[r²SCAN] MoTaBC (space group Cmcm, orthorhombic): mean atomic volume = 10.7 Å3/atom
[PET-OMAD-S (machine-learned potential)] Ca3NSb (space group Pm-3m), +1.6% uniaxial strain along [001]: mean atomic volume = 22.4 Å3/atom [experiment: unstrained Ca3NSb (Pm-3m): volume = 22.87 Å³/atom (diffraction)]
[r²SCAN] CaCuZnP2 (space group P3m1): mean atomic volume = 18.1 Å3/atom
[GGA-PBE] antiperovskite InSc3N (space group Pm-3m, cubic): mean atomic volume = 17.9 Å3/atom [experiment: volume = 17.60 Å³/atom (diffraction)]
[r2SCAN+rVV10] NaK2PO4 (space group I-42m, tetragonal): mean atomic volume = 15.8 Å3/atom
[GGA-PBEsol] TiSi2C3 (space group I-4m2, tetragonal), (001)-plane biaxial strain: -1%: mean atomic volume = 11.1 Å3/atom
[r²SCAN] Ni3Ta2 (space group P4/mmm, tetragonal): mean atomic volume = 13.4 Å3/atom
[DFT-LDA] InNiCuSb (space group P21, monoclinic), (2+2) SL: mean atomic volume = 16.6 Å3/atom
[PET-OMat-S (machine-learned potential)] Ba2ZnWO6 (space group Fm-3m): mean atomic volume = 14.1 Å3/atom [experiment: volume = 13.37 Å³/atom (diffraction)]
[r2SCAN+rVV10] Tl4(CO3)ICl (space group Pmm2): mean atomic volume = 24.2 Å3/atom
[PET-MAD-S 1.6 (machine-learned potential)] body-centered cubic Mo, under 2.5 GPa: mean atomic volume = 15.6 Å3/atom [experiment: Mo (Im-3m) at ambient pressure: volume = 15.57 Å³/atom (diffraction)]
[DFT-LDA] purple plague (AuAl2) (space group Fm-3m): mean atomic volume = 17.7 Å3/atom [experiment: volume = 18.00 Å³/atom (diffraction)]
[GGA-PBEsol] LiBaAs (space group P-6m2), at 0.5 GPa: mean atomic volume = 26.1 Å3/atom
[r2SCAN+D3(BJ)-ATM] W2S3Se (space group C2/m): mean atomic volume = 18.9 Å3/atom
[r²SCAN] CaYSi2 (space group Amm2): mean atomic volume = 22.5 Å3/atom
[GGA-PBEsol] rock-salt PbSe (space group Fm-3m, cubic), (001)-plane biaxial strain: +0.75%: mean atomic volume = 28.8 Å3/atom [experiment: unstrained PbSe (Fm-3m): volume = 28.45 Å³/atom (120 K, diffraction)]